{"formula": "Ti2MnFe", "sg": "No. 123", "xc": "r²SCAN", "energy above hull [meV/atom]": 18, "cohesive energy [eV/atom]": 4.48, "states at Fermi level [per eV per atom]": 0.61, "unenhanced Sommerfeld coefficient [mJ/(mol K²)]": 5.76, "density [g/cm³]": 6.58}
{"formula": "LiPt4Ni2Pd2", "sg": "Imm2", "xc": "PBEsol+DMFT", "electronic heat capacity coefficient γ [mJ/(mol K²)]": 41.544}
{"formula": "HfCrP", "sg": "No. 62", "xc": "r²SCAN", "energy above hull [meV/atom]": 11, "cohesive energy [eV/atom]": 5.36, "states at Fermi level [per eV per atom]": 0.25, "unenhanced Sommerfeld coefficient [mJ/(mol K²)]": 1.80, "density [g/cm³]": 9.75, "formation energy with spin-orbit coupling [eV/atom]": -0.947}
{"formula": "Cu3AlS4", "sg": "I-42m", "xc": "r²SCAN", "energy above hull [meV/atom]": 11, "cohesive energy [eV/atom]": 4.02, "states at Fermi level [per eV per atom]": 0.80, "unenhanced Sommerfeld coefficient [mJ/(mol K²)]": 15.04, "density [g/cm³]": 4.01}
{"formula": "amorphous Ta64Si30Te6 oxide", "xc": "r2SCAN+rVV10", "remark": "a learned potential made the glass", "vibrational entropy at 300 K [k_B per atom]": 2.27, "zero-point energy [meV/atom]": 80.3}
{"formula": "stibnite-type bismuth sulfide (Bi2S3)", "xc": "r2SCAN+rVV10", "vibrational entropy (50 K) [J/(mol K)]": 33.5, "vibrational entropy (100 K) [J/(mol K)]": 77.0, "vibrational entropy (200 K) [J/(mol K)]": 144.5, "vibrational entropy (298 K) [J/(mol K)]": 190.0, "vibrational entropy (600 K) [J/(mol K)]": 274.5, "vibrational entropy (1000 K) [J/(mol K)]": 337.5, "observed": "standard entropy = 200.4 J/(mol K) (298.15 K, evaluated compilation)"}
{"formula": "Mg14ZnNiO16", "sg": "No. 123", "xc": "r2SCAN+U", "vibrational entropy (50 K) [J/(mol K)]": 6, "vibrational entropy (100 K) [J/(mol K)]": 51, "vibrational entropy (200 K) [J/(mol K)]": 250, "vibrational entropy (298 K) [J/(mol K)]": 458, "vibrational entropy (600 K) [J/(mol K)]": 931, "vibrational entropy (1000 K) [J/(mol K)]": 1322}
{"formula": "Cu5Sn4 with Pb on 6 of 12 Sn sites", "xc": "r²SCAN", "remark": "it fails the test of stability", "volume change on forming from the elements [%]": -5.11, "heat of formation [eV/atom]": 0.0507, "energy above competing phases [eV/atom]": 0.074}
{"formula": "Ba3Si2N4", "sg": "No. 74", "xc": "r²SCAN", "energy above hull [meV/atom]": 79, "cohesive energy [eV/atom]": 4.99, "states at Fermi level [per eV per atom]": 0.25, "unenhanced Sommerfeld coefficient [mJ/(mol K²)]": 5.31, "density [g/cm³]": 4.99}
{"formula": "LaScIr", "sg": "No. 129", "xc": "r²SCAN", "energy above hull [meV/atom]": 8, "cohesive energy [eV/atom]": 5.79, "states at Fermi level [per eV per atom]": 1.08, "unenhanced Sommerfeld coefficient [mJ/(mol K²)]": 7.65, "density [g/cm³]": 8.73, "formation energy with spin-orbit coupling [eV/atom]": -0.763}
{"formula": "L10 MnPd", "sg": "P4/mmm", "xc": "r2SCAN, quasi-harmonic to first order, at constant pressure, with the electrons' part, if any", "heat capacity at constant pressure at 300 K by r2SCAN [J/(mol K)]": 48.6}
{"formula": "Ba5PtAg", "sg": "No. 11", "xc": "r²SCAN", "energy above hull [meV/atom]": 47, "cohesive energy [eV/atom]": 3.04, "states at Fermi level [per eV per atom]": 0.91, "unenhanced Sommerfeld coefficient [mJ/(mol K²)]": 14.98, "density [g/cm³]": 4.83, "formation energy with spin-orbit coupling [eV/atom]": -0.340}
{"formula": "CuRu4", "sg": "No. 12", "xc": "PBEsol+DMFT", "electronic heat capacity coefficient γ [mJ/(mol K²)]": 14.885}
{"formula": "TiPt2Ge3", "sg": "No. 6", "xc": "PBEsol+DMFT", "electronic heat capacity coefficient γ [mJ/(mol K²)]": 8.940}
{"formula": "MgPd14Ag", "sg": "Amm2", "xc": "r²SCAN", "energy above hull [meV/atom]": 27, "cohesive energy [eV/atom]": 3.99, "states at Fermi level [per eV per atom]": 1.05, "unenhanced Sommerfeld coefficient [mJ/(mol K²)]": 39.5, "density [g/cm³]": 11.12}
{"formula": "BaIrRhO6", "sg": "No. 149", "case": "-1% [0001] uniaxial strain", "xc": "PBEsol+DMFT", "electronic heat capacity coefficient γ [mJ/(mol K²)]": 8.172}
{"formula": "La3Cu3Sb4", "sg": "No. 220", "xc": "r²SCAN", "isochoric heat capacity (50 K) [J/(mol K)]": 109, "isochoric heat capacity (100 K) [J/(mol K)]": 196, "isochoric heat capacity (200 K) [J/(mol K)]": 234, "isochoric heat capacity (298 K) [J/(mol K)]": 242, "isochoric heat capacity (600 K) [J/(mol K)]": 248, "isochoric heat capacity (1000 K) [J/(mol K)]": 249}
{"formula": "TiNbMoSi", "sg": "No. 99", "xc": "PBEsol+DMFT", "electronic heat capacity coefficient γ [mJ/(mol K²)]": 9.856}
{"formula": "Sr3Mg2In4", "sg": "No. 12", "xc": "r²SCAN", "energy above hull [meV/atom]": 31, "cohesive energy [eV/atom]": 2.51, "states at Fermi level [per eV per atom]": 0.46, "unenhanced Sommerfeld coefficient [mJ/(mol K²)]": 9.72, "density [g/cm³]": 4.58}
{"formula": "Ti2Ni3As4", "sg": "No. 11", "xc": "PET-MAD, harmonic, on a structure that the potential relaxed and DFT didn't", "ratio of the lowest phonon gap's upper edge to its lower (1 if there is no gap) by a learned potential": 1, "zero-point energy by a learned potential [meV per atom]": 34.7, "vibrational entropy at 298 K by a learned potential [J/(mol K)]": 270.9}
{"formula": "VNi2Ga", "sg": "No. 139", "xc": "PBEsol+DMFT", "electronic heat capacity coefficient γ [mJ/(mol K²)]": 9.552}
{"formula": "TiTa2NbC4", "sg": "No. 99", "xc": "PBEsol+DMFT", "electronic heat capacity coefficient γ [mJ/(mol K²)]": 6.856}
{"formula": "Sc3AgAl2", "sg": "No. 123", "xc": "r²SCAN", "energy above hull [meV/atom]": 10, "cohesive energy [eV/atom]": 4.09, "states at Fermi level [per eV per atom]": 0.67, "unenhanced Sommerfeld coefficient [mJ/(mol K²)]": 9.48, "density [g/cm³]": 4.20}
{"formula": "Ba3Sr6Ca", "sg": "No. 11", "xc": "r²SCAN", "energy above hull [meV/atom]": 0.0, "cohesive energy [eV/atom]": 1.93, "states at Fermi level [per eV per atom]": 0.46, "unenhanced Sommerfeld coefficient [mJ/(mol K²)]": 10.8, "density [g/cm³]": 2.81}